We ran r²SCAN with HSE06 band edges on Ge vacancy in Zn2Ge2AsP3 [C2] (in the growth that favours it most) and found that its formation energy with Fermi level at valence band top (charge -4) is 7.88 eV. We ran DFT-HSE06 on Al3Co3Si [R-3m] and found that its calculated band gap is 0.00 eV. We ran DFT (LDA) on IrUGe2 [Immm] and found that its density of states within about 0.4 eV of the Fermi level is 1.714 states/eV per atom, its spin polarisation near the Fermi level is 66.71 % and its largest spin moment on one atom is 1.796 μB. As measured, TiO2 (P42/mnm) has a highest zone-centre phonon of 826 cm⁻¹ (rutile, Raman). We ran DFT-r2SCAN on rutile (titanium dioxide) (remark: without LO-TO splitting) and found that its highest zone-center phonon frequency is 811 cm⁻¹. When AlIr5Nb4 [P4/mmm] is calculated with DFT-r2SCAN, the elastic constant (C11) is 452 GPa, the elastic constant (C12) is 151 GPa, the elastic constant (C13) is 199 GPa, the elastic constant (C33) is 445 GPa, the elastic constant (C44) is 141 GPa and the elastic constant (C66) is 76.0 GPa. When the (30-1) surface of HgCdSe2 [Cm] (ending in HgCdSe2 over HgCdSe2, from the bulk band edges) is calculated with r²SCAN+rVV10, the surface ionization energy is 5.72 eV. We ran r²SCAN+rVV10 on InScSrBr6 [P-31c] and found that its energy above hull is 49 meV/atom, its cohesive energy is 3.76 eV/atom and its density is 3.83 g/cm³. We ran DSH on Hf2In2O7 [C2/m] and found that its calculated smallest direct gap is 5.636 eV. We ran HSE12s on TiTeSe2 [Pm] and found that its calculated band gap is 0.00 eV. When Ba3GeO5 [I4/mcm] is calculated with DFT-r2SCAN, the elastic constant (C11) is 115 GPa, the elastic constant (C12) is 45.2 GPa, the elastic constant (C13) is 64.8 GPa, the elastic constant (C33) is 130 GPa, the elastic constant (C44) is 53.0 GPa and the elastic constant (C66) is 36.2 GPa. When the (10-10) surface plane of Zn2MgO3 [P-3m1] (10.4 Å thick film) is calculated with DFT (LDA), the surface ionization energy is 5.62 eV. When LuTeI [P3m1] is calculated with r²SCAN+rVV10, the energy above hull is 45 meV/atom, the cohesive energy is 4.35 eV/atom, the density is 6.62 g/cm³ and the formation energy with spin-orbit coupling is -1.485 eV/atom. When a Te_Zn center in ZnHg2Te3 [Cc] is calculated with r²SCAN+rVV10 with HSE06 band edges, the zero phonon line (hole capture at charge 0) is 0.36 eV, the relaxation energy (hole capture at charge 0) is 0.19 eV, the mean phonon energy (hole capture at charge 0) is 10 meV, the lower bound on the Huang Rhys factor (hole capture at charge 0) is 18.9 and the classical barrier to nonradiative capture (hole capture at charge 0) is 0.04 eV. When Gd3SbO3 [C2/m] is calculated with DFT-r2SCAN, the rms displacement at 298 K (Gd, a) is 0.078 Å, the rms displacement at 298 K (Gd, b) is 0.071 Å, the rms displacement at 298 K (Gd, c) is 0.082 Å, the rms displacement at 298 K (Sb, a) is 0.083 Å, the rms displacement at 298 K (Sb, b) is 0.082 Å and the rms displacement at 298 K (Sb, c) is 0.084 Å. We ran r²SCAN with HSE06 band edges on a N_S center in Ir2GaBiS6 [P21/m] (2e site, x = 0.05, y = 0.25, z = 0.8, in the growth limit that most favours the defect) and found that its formation energy with Fermi level in mid gap is 2.40 eV. When a Se_Zn center in Zn2TeSe [Cm] (lattice site 2a (0.24 0 0.75), growth environment most favourable for its incorporation) is calculated with r²SCAN+rVV10 with HSE06 band edges, the formation energy with Fermi level at valence band top (charge +2) is 2.14 eV, the formation energy with Fermi level at valence band top (charge +1) is 2.09 eV, the formation energy with Fermi level at valence band top (charge 0) is 2.48 eV, the formation energy with Fermi level at valence band top (charge -1) is 3.88 eV and the formation energy with Fermi level at valence band top (charge -2) is 5.30 eV. We ran r²SCAN+U on MnFe3V2P6O24 [P1] and found that its elastic constant (C24) is -13.2 GPa, its elastic constant (C25) is 0.5 GPa, its elastic constant (C26) is -23.4 GPa, its elastic constant (C34) is -10.3 GPa, its elastic constant (C35) is -15.7 GPa and its elastic constant (C36) is -7.1 GPa. When TiV6Mo5 [Cmmm] is calculated with DFT-r2SCAN, the resistivity times mean free path along worst axis is 10.2 ×10⁻¹⁶ Ω m² and the spin polarisation of current is 7 %. When TaAu [P4/mmm] is calculated with DFT-r2SCAN, the shear modulus is 83 GPa and the Young's modulus is 221 GPa. We ran DFT-r2SCAN on Mn7Fe5Ge6 [Amm2] and found that its bulk modulus is 140 GPa. When SnCu3O5 [Pna21] (double counting: following, bands: r2scan, kelvin: 600) is calculated with r²SCAN+DMFT at 600 K, paramagnetic, the paramagnet's largest lasting local moment along one axis by DMFT is 0.90 μB and the largest instantaneous local moment along one axis by DMFT is 0.96 μB. We ran DFT-r2SCAN on Hf2CrIn [P4/mmm] and found that its lowest optical phonon at the zone centre (negative if imaginary) is 83.22 cm⁻¹. When the crystalline Pt/HfO2 interface, with 4.5 interfacial O atoms per nm² is calculated with DFT-r2SCAN (remark: a learned potential made the glass; this method failed its lab check), the effective work function is 6.191 eV. We ran DFT-r2SCAN on rutile-type tungsten dioxide and found that its least plasma energy over polarisations is 3.24 eV, its ratio of the second-greatest to the greatest of the three principal plasma energies is 0.57, its share of sunlight that a flat surface absorbs is 37 % and its transmittance of daylight through a film 20 nm thick is 24 %.